Within r2SCAN0, RhSb3 (Im-3) is found to have a ΔH_f of -0.64 eV atom⁻¹. In experiments on it, the formation enthalpy is -140 kJ/mol (by direct synthesis calorimetry).